{"formula": "tetragonal barium praseodymium copper oxide (BaPr₂CuO₅)", "sg": "P4/mbm", "case": "300 K", "xc": "r2SCAN", "lattice thermal conductivity κ_L in the a direction [W/(m K)]": 3.5, "lattice thermal conductivity along the b axis [W/(m K)]": 3.5, "lattice thermal conductivity along the c axis [W/(m K)]": 3.6}
{"formula": "Tb6OsI10", "sg": "P-1", "case": "at 600 K", "xc": "r²SCAN+rVV10", "phonon thermal conductivity (κ_ph) [W/(m K)]": 0.39, "κ_L (isotopically pure) [W/(m K)]": 0.39, "phonon thermal conductivity κ_ph in grains of size 100 nm [W/(m K)]": 0.33, "phonon thermal diffusivity D_ph [mm²/s]": 0.35, "volumetric heat capacity at constant volume [MJ/(m³ K)]": 1.12, "heat-capacity-weighted anharmonic linewidth (% of frequency)": 4.9}
{"formula": "rhombohedral magnesium zirconium nitride (MgZrN₂)", "sg": "R-3m", "case": "600 K", "xc": "r2SCAN", "phonon thermal conductivity (κ_ph) [W/(m K)]": 7.3, "κ_L (isotopically pure) [W/(m K)]": 7.4, "phonon thermal conductivity κ_ph in grains of size 100 nm [W/(m K)]": 5.7, "phonon thermal diffusivity D_ph [mm²/s]": 2.2, "volumetric heat capacity at constant volume [MJ/(m³ K)]": 3.36, "heat-capacity-weighted anharmonic linewidth (% of frequency)": 4.6}
{"formula": "Mg2FeAsO6", "sg": "R3", "case": "at 600 K", "xc": "r²SCAN+U", "phonon thermal conductivity (κ_ph) [W/(m K)]": 5.7, "κ_L (isotopically pure) [W/(m K)]": 5.7, "phonon thermal conductivity κ_ph in grains of size 100 nm [W/(m K)]": 4.4, "phonon thermal diffusivity D_ph [mm²/s]": 1.5, "volumetric heat capacity at constant volume [MJ/(m³ K)]": 3.87, "heat-capacity-weighted anharmonic linewidth (% of frequency)": 3.0}
{"formula": "rhombohedral chromium sulfide (CrS₂)", "sg": "R3m", "case": "600 K", "xc": "r²SCAN+rVV10", "phonon thermal conductivity (κ_ph) [W/(m K)]": 22, "κ_L (isotopically pure) [W/(m K)]": 23, "phonon thermal conductivity κ_ph in grains of size 100 nm [W/(m K)]": 14, "phonon thermal diffusivity D_ph [mm²/s]": 9.5, "volumetric heat capacity at constant volume [MJ/(m³ K)]": 2.35, "heat-capacity-weighted anharmonic linewidth (% of frequency)": 0.73}
{"formula": "orthorhombic samarium uranium sulfide (Sm₂US₅)", "sg": "Pnma", "case": "300 K", "xc": "r2SCAN", "phonon thermal conductivity (κ_ph) [W/(m K)]": 2.2, "κ_L (isotopically pure) [W/(m K)]": 2.3, "phonon thermal conductivity κ_ph in grains of size 100 nm [W/(m K)]": 1.6, "phonon thermal diffusivity D_ph [mm²/s]": 1.3, "volumetric heat capacity at constant volume [MJ/(m³ K)]": 1.73, "heat-capacity-weighted anharmonic linewidth (% of frequency)": 2.4}
{"formula": "CuCr3O8", "sg": "C2/m", "case": "at 300 K", "xc": "r²SCAN+U", "lattice thermal conductivity κ_L in the a direction [W/(m K)]": 3.9, "lattice thermal conductivity along the b axis [W/(m K)]": 4.9, "lattice thermal conductivity along the c axis [W/(m K)]": 2.3}
{"formula": "pyrite-type RuS₂", "case": "300 K", "xc": "r2SCAN", "phonon thermal conductivity (κ_ph) [W/(m K)]": 29, "κ_L (isotopically pure) [W/(m K)]": 32, "phonon thermal conductivity κ_ph in grains of size 100 nm [W/(m K)]": 15, "phonon thermal diffusivity D_ph [mm²/s]": 13, "volumetric heat capacity at constant volume [MJ/(m³ K)]": 2.31, "heat-capacity-weighted anharmonic linewidth (% of frequency)": 0.34, "experimental value": "thermal conductivity = 20 W/(m K) (polycrystal, 300 K)"}
{"formula": "doubly ordered perovskite NaHoNiWO₆", "case": "300 K", "xc": "r²SCAN+U", "phonon thermal conductivity (κ_ph) [W/(m K)]": 4.3, "κ_L (isotopically pure) [W/(m K)]": 4.3, "phonon thermal conductivity κ_ph in grains of size 100 nm [W/(m K)]": 2.7, "phonon thermal diffusivity D_ph [mm²/s]": 1.5, "volumetric heat capacity at constant volume [MJ/(m³ K)]": 2.86, "heat-capacity-weighted anharmonic linewidth (% of frequency)": 2.4}
{"formula": "rhombohedral GaSb₃(PO₄)₆", "sg": "R3", "case": "600 K", "xc": "r2SCAN", "phonon thermal conductivity (κ_ph) [W/(m K)]": 1.4, "κ_L (isotopically pure) [W/(m K)]": 1.4, "phonon thermal conductivity κ_ph in grains of size 100 nm [W/(m K)]": 1.3, "phonon thermal diffusivity D_ph [mm²/s]": 0.51, "volumetric heat capacity at constant volume [MJ/(m³ K)]": 2.73, "heat-capacity-weighted anharmonic linewidth (% of frequency)": 5.5}
{"formula": "melilite-type Dy₂Be₂GeO₇", "case": "300 K", "xc": "r2SCAN", "phonon thermal conductivity (κ_ph) [W/(m K)]": 5.3, "κ_L (isotopically pure) [W/(m K)]": 5.4, "phonon thermal conductivity κ_ph in grains of size 100 nm [W/(m K)]": 3.0, "phonon thermal diffusivity D_ph [mm²/s]": 2.0, "volumetric heat capacity at constant volume [MJ/(m³ K)]": 2.61, "heat-capacity-weighted anharmonic linewidth (% of frequency)": 2.2}
{"formula": "monoclinic CaGeO₃", "sg": "C2/c", "case": "600 K", "xc": "r2SCAN", "phonon thermal conductivity (κ_ph) [W/(m K)]": 2.7, "κ_L (isotopically pure) [W/(m K)]": 2.7, "phonon thermal conductivity κ_ph in grains of size 100 nm [W/(m K)]": 2.4, "phonon thermal diffusivity D_ph [mm²/s]": 0.94, "volumetric heat capacity at constant volume [MJ/(m³ K)]": 2.84, "heat-capacity-weighted anharmonic linewidth (% of frequency)": 4.2}
{"formula": "CaAsP", "sg": "Pm", "case": "at 300 K", "xc": "r2SCAN", "lattice thermal conductivity κ_L in the a direction [W/(m K)]": 2.8, "lattice thermal conductivity along the b axis [W/(m K)]": 7.3, "lattice thermal conductivity along the c axis [W/(m K)]": 2.6}
{"formula": "AcHS", "sg": "P63/mmc", "case": "at 300 K", "xc": "r2SCAN", "phonon thermal conductivity (κ_ph) [W/(m K)]": 8.3, "κ_L (isotopically pure) [W/(m K)]": 8.8, "phonon thermal conductivity κ_ph in grains of size 100 nm [W/(m K)]": 5.2, "phonon thermal diffusivity D_ph [mm²/s]": 5.6, "volumetric heat capacity at constant volume [MJ/(m³ K)]": 1.47, "heat-capacity-weighted anharmonic linewidth (% of frequency)": 1.2}
{"formula": "triclinic calcium chromium oxide (Ca₂Cr₃O₈)", "sg": "P-1", "case": "300 K", "xc": "r²SCAN+U", "lattice thermal conductivity κ_L in the a direction [W/(m K)]": 11, "lattice thermal conductivity along the b axis [W/(m K)]": 10, "lattice thermal conductivity along the c axis [W/(m K)]": 9.0}
{"formula": "rhombohedral Tl₆TeO₁₂", "sg": "R-3", "case": "600 K", "xc": "r2SCAN", "lattice thermal conductivity κ_L in the a direction [W/(m K)]": 1.7, "lattice thermal conductivity along the b axis [W/(m K)]": 1.7, "lattice thermal conductivity along the c axis [W/(m K)]": 1.6}
{"formula": "double perovskite Sr₂LaBiO₆", "case": "300 K", "xc": "r2SCAN", "phonon thermal conductivity (κ_ph) [W/(m K)]": 2.0, "κ_L (isotopically pure) [W/(m K)]": 2.0, "phonon thermal conductivity κ_ph in grains of size 100 nm [W/(m K)]": 1.6, "phonon thermal diffusivity D_ph [mm²/s]": 0.90, "volumetric heat capacity at constant volume [MJ/(m³ K)]": 2.22, "heat-capacity-weighted anharmonic linewidth (% of frequency)": 4.3}
{"formula": "orthorhombic Mn-Co-Ga compound Mn₂CoGa", "sg": "Imm2", "case": "300 K", "xc": "r2SCAN", "remark": "metallic, and in good metals electrons carry most of the heat; the lattice part leaves out scattering by electrons, so may be too high", "phonon thermal conductivity (κ_ph) [W/(m K)]": 15, "κ_L (isotopically pure) [W/(m K)]": 15, "phonon thermal conductivity κ_ph in grains of size 100 nm [W/(m K)]": 12, "phonon thermal diffusivity D_ph [mm²/s]": 5.1, "volumetric heat capacity at constant volume [MJ/(m³ K)]": 2.94, "heat-capacity-weighted anharmonic linewidth (% of frequency)": 0.73}
{"formula": "monoclinic cobalt niobium oxide (CoNbO₄)", "sg": "C2/m", "case": "300 K", "xc": "r²SCAN+U", "phonon thermal conductivity (κ_ph) [W/(m K)]": 27, "κ_L (isotopically pure) [W/(m K)]": 27, "phonon thermal conductivity κ_ph in grains of size 100 nm [W/(m K)]": 14, "phonon thermal diffusivity D_ph [mm²/s]": 11, "volumetric heat capacity at constant volume [MJ/(m³ K)]": 2.48, "heat-capacity-weighted anharmonic linewidth (% of frequency)": 0.76}
{"formula": "cubic neodymium gold antimonide (Nd₃Au₃Sb₄)", "sg": "I-43d", "case": "600 K", "xc": "r²SCAN+rVV10", "phonon thermal conductivity (κ_ph) [W/(m K)]": 0.88, "κ_L (isotopically pure) [W/(m K)]": 0.93, "phonon thermal conductivity κ_ph in grains of size 100 nm [W/(m K)]": 0.70, "phonon thermal diffusivity D_ph [mm²/s]": 0.54, "volumetric heat capacity at constant volume [MJ/(m³ K)]": 1.63, "heat-capacity-weighted anharmonic linewidth (% of frequency)": 2.9}
{"formula": "2H-CuCrO₂", "case": "300 K", "xc": "r²SCAN+U", "phonon thermal conductivity (κ_ph) [W/(m K)]": 72, "κ_L (isotopically pure) [W/(m K)]": 74, "phonon thermal conductivity κ_ph in grains of size 100 nm [W/(m K)]": 28, "phonon thermal diffusivity D_ph [mm²/s]": 25, "volumetric heat capacity at constant volume [MJ/(m³ K)]": 2.83, "heat-capacity-weighted anharmonic linewidth (% of frequency)": 0.66, "experimental value": "CuCrO2 (R-3m): thermal conductivity = 5.5 W/(m K) (polycrystal, 300 K)"}
{"formula": "cubic CrTeS", "sg": "F-43m", "case": "300 K", "xc": "r2SCAN", "remark": "metallic, and in good metals electrons carry most of the heat; the lattice part leaves out scattering by electrons, so may be too high", "phonon thermal conductivity (κ_ph) [W/(m K)]": 1.5, "κ_L (isotopically pure) [W/(m K)]": 1.5, "phonon thermal conductivity κ_ph in grains of size 100 nm [W/(m K)]": 1.2, "phonon thermal diffusivity D_ph [mm²/s]": 0.90, "volumetric heat capacity at constant volume [MJ/(m³ K)]": 1.69, "heat-capacity-weighted anharmonic linewidth (% of frequency)": 2.8}
{"formula": "orthorhombic YAsTe", "sg": "Pnma", "case": "300 K", "xc": "r²SCAN+rVV10", "lattice thermal conductivity κ_L in the a direction [W/(m K)]": 5.3, "lattice thermal conductivity along the b axis [W/(m K)]": 7.2, "lattice thermal conductivity along the c axis [W/(m K)]": 4.2}
{"formula": "stannite Cu₂ZnGeS₄", "sg": "I-42m", "case": "600 K", "xc": "r2SCAN", "lattice thermal conductivity κ_L in the a direction [W/(m K)]": 4.1, "lattice thermal conductivity along the b axis [W/(m K)]": 4.1, "lattice thermal conductivity along the c axis [W/(m K)]": 3.6}
{"formula": "orthorhombic ScOCl", "sg": "Pmmn", "case": "600 K", "xc": "r²SCAN+rVV10", "phonon thermal conductivity (κ_ph) [W/(m K)]": 3.9, "κ_L (isotopically pure) [W/(m K)]": 4.0, "phonon thermal conductivity κ_ph in grains of size 100 nm [W/(m K)]": 3.4, "phonon thermal diffusivity D_ph [mm²/s]": 1.8, "volumetric heat capacity at constant volume [MJ/(m³ K)]": 2.13, "heat-capacity-weighted anharmonic linewidth (% of frequency)": 5.9}
{"formula": "trigonal copper scandium sulfide (CuScS₂)", "sg": "P3m1", "case": "300 K", "xc": "r2SCAN", "phonon thermal conductivity (κ_ph) [W/(m K)]": 4.4, "κ_L (isotopically pure) [W/(m K)]": 4.4, "phonon thermal conductivity κ_ph in grains of size 100 nm [W/(m K)]": 2.6, "phonon thermal diffusivity D_ph [mm²/s]": 2.1, "volumetric heat capacity at constant volume [MJ/(m³ K)]": 2.08, "heat-capacity-weighted anharmonic linewidth (% of frequency)": 3.3}
{"formula": "glaucochroite (CaMnSiO₄)", "case": "300 K", "xc": "r²SCAN+U", "phonon thermal conductivity (κ_ph) [W/(m K)]": 4.8, "κ_L (isotopically pure) [W/(m K)]": 4.8, "phonon thermal conductivity κ_ph in grains of size 100 nm [W/(m K)]": 3.3, "phonon thermal diffusivity D_ph [mm²/s]": 2.0, "volumetric heat capacity at constant volume [MJ/(m³ K)]": 2.35, "heat-capacity-weighted anharmonic linewidth (% of frequency)": 2.4}
{"formula": "rhombohedral thallium yttrium selenide (TlYSe₂)", "sg": "R-3m", "case": "300 K", "xc": "r²SCAN+rVV10", "lattice thermal conductivity κ_L in the a direction [W/(m K)]": 1.9, "lattice thermal conductivity along the b axis [W/(m K)]": 1.9, "lattice thermal conductivity along the c axis [W/(m K)]": 1.4}
{"formula": "RhTe6I3", "sg": "R-3c", "case": "at 300 K", "xc": "r²SCAN+rVV10", "lattice thermal conductivity κ_L in the a direction [W/(m K)]": 0.48, "lattice thermal conductivity along the b axis [W/(m K)]": 0.48, "lattice thermal conductivity along the c axis [W/(m K)]": 1.8}
{"formula": "rhombohedral nickel iron tantalum oxide (Ni₂FeTaO₆)", "sg": "R3", "case": "300 K", "xc": "r²SCAN+U", "phonon thermal conductivity (κ_ph) [W/(m K)]": 8.2, "κ_L (isotopically pure) [W/(m K)]": 8.2, "phonon thermal conductivity κ_ph in grains of size 100 nm [W/(m K)]": 4.7, "phonon thermal diffusivity D_ph [mm²/s]": 2.7, "volumetric heat capacity at constant volume [MJ/(m³ K)]": 3.05, "heat-capacity-weighted anharmonic linewidth (% of frequency)": 1.9}
{"formula": "monoclinic MnPdAsO₆", "sg": "C2/c", "case": "300 K", "xc": "r²SCAN+U", "lattice thermal conductivity κ_L in the a direction [W/(m K)]": 18, "lattice thermal conductivity along the b axis [W/(m K)]": 15, "lattice thermal conductivity along the c axis [W/(m K)]": 6.9}
{"formula": "gamma-Ni₂SiO₄", "case": "600 K", "xc": "r²SCAN+U", "phonon thermal conductivity (κ_ph) [W/(m K)]": 13, "κ_L (isotopically pure) [W/(m K)]": 13, "phonon thermal conductivity κ_ph in grains of size 100 nm [W/(m K)]": 8.1, "phonon thermal diffusivity D_ph [mm²/s]": 3.2, "volumetric heat capacity at constant volume [MJ/(m³ K)]": 3.98, "heat-capacity-weighted anharmonic linewidth (% of frequency)": 2.4}